Simulation summary

LiFe2Al (I4/mmm) by r²SCAN (remark: the magnetic order is undecided) => total magnetic moment per atom 0.0 μB per atom
Ga2O3 (R3m) by PET-OMAD-S (machine-learned potential) => cell volume per atom 10 Å³/atom [observed: Ga2O3 (C2/m): volume 10.44 Å³/atom (273 K, diffraction)]
C10H10F6N2PPd (P-1) by r²SCAN+rVV10 shifted to the HSE06 gap => calculated absorption edge offset above Eg 0.01 eV, direct absorption edge (α = 10 μm⁻¹) 2.68 eV, α_dir(589 nm) 0.00 per μm, theoretical maximum power conversion efficiency of a 0.5 μm thick solar cell from direct absorption 8.0 %
La2Pb2SO3Cl2 (Pm) by LDA (remark: doubtful: it includes the strain energy of another functional's geometry) => formation energy from the elements -2.3 eV/atom
intermetallic MgScPdNi (F-43m) by PET-OMat-S (machine-learned potential) => longitudinal sound speed in the polycrystalline material 4.884 km s⁻¹, aggregate shear-wave velocity VS 2.285 km s⁻¹, Debye temperature from elastic wave velocities 303.0 K
gittinsite (CaZrSi2O7) by GW (G₀W₀@r²SCAN) => calculated minimum direct energy gap 7.83 eV, Z(VBM) 0.79, Z_CBM 0.82, calculated E_gap with SO coupling 7.79 eV, calculated minimum direct band gap with spin-orbit coupling 7.83 eV
Pb2TeO5 (C2/c) by r²SCAN => Kurtz–Perry effective second-harmonic generation coefficient dKP 0.00 pm/V, maximum second-order NLO coefficient d for co-polarized fundamental and SH waves 0.00 pm/V
Au8Ga2Si (gold gallium silicide) (C2/m) by r²SCAN => colour parameter L* 88, a* 0.00, colour coordinate b* 2, CIELAB chroma 2
ErPdSb (erbium palladium antimonide) (F-43m) by vdW-DF3-opt2 => incompressibility 98 GPa
Ba4CuRe2O12 (barium copper rhenium oxide) (C2/m) by r²SCAN+U => average atomic basin volume of barium from Bader analysis 21.5 Å^3, average atomic basin volume of copper from Bader analysis 9.2 Å^3, average atomic basin volume of rhenium from Bader analysis 8.5 Å^3, average atomic basin volume of oxygen from Bader analysis 12.6 Å^3
Cs2Ca2P6O18·2H2O (P2_1/c) by r²SCAN => electron effective mass mn* (density of states) 0.51 m_e, effective DOS Nc (T = 300 K) 9.3e+18 per cm³, energy difference between the first and second conduction bands 0.97 eV, valence-band hole effective mass 34 m_e, hole DOS effective mass 16 m_e, valence-band effective DOS at 300 K 1.5e+21 per cm³
K2BaUF8 (potassium barium uranium fluoride) (I-4m2) by r²SCAN+U => energy offset ΔE to the next same-spin valence band 0.04 eV